AsOCl3 (space group Cmc21); rev-vdW-DF2; mean atomic volume: 28 Å3/atom
Sr2(NO3)(OH)3 (space group P-62m); at 0 K, r²SCAN; largest component of the clamped Pockels tensor: 0.08 pm/V; largest clamped electro-optic figure of merit n³r/ε with ε along the field: 0.05 pm/V; clamped n³r along the optimal direction: 0.4 pm/V
ordered Mg0.5Zn0.5Te (space group P-4m2), (001)-plane biaxial strain: +1%, cell clamped out of plane; DFT (PBEsol); theoretical direct band gap: 1.461 eV
BeHgS2 (space group P3m1); PET-MAD-S 1.6 (machine-learned potential); lowest q = 0 optical phonon frequency ν_opt (minus sign if imaginary): 58.67 1/cm; mean κ_lat (T = 300 K): 3.783 W/(m K); κ_L (⊥ c, 300 K): 4.009 W/(m K); κ_L,c(300 K): 3.332 W/(m K); Tr(κ_L)/3 at room temperature with zero isotopic mass variance: 3.802 W/(m K)
2H-MoSe2 (space group P63/mmc); r²SCAN+rVV10; enthalpy of formation: -0.7 eV per atom [observed: formation enthalpy -0.8091 eV/atom (powder, 298.15 K, fluorine-combustion calorimetry)]
BaGa2ZrO6 (space group P4/mmm); HSE03; theoretical band gap E_g: 2.6 eV
BiNbSe4 (space group P-6m2); PBE+D3(BJ); enthalpy of formation: -0.3 eV per atom
double perovskite Sr2AlSbO6; r2SCAN meta-GGA; theoretical min. direct gap: 3.14 eV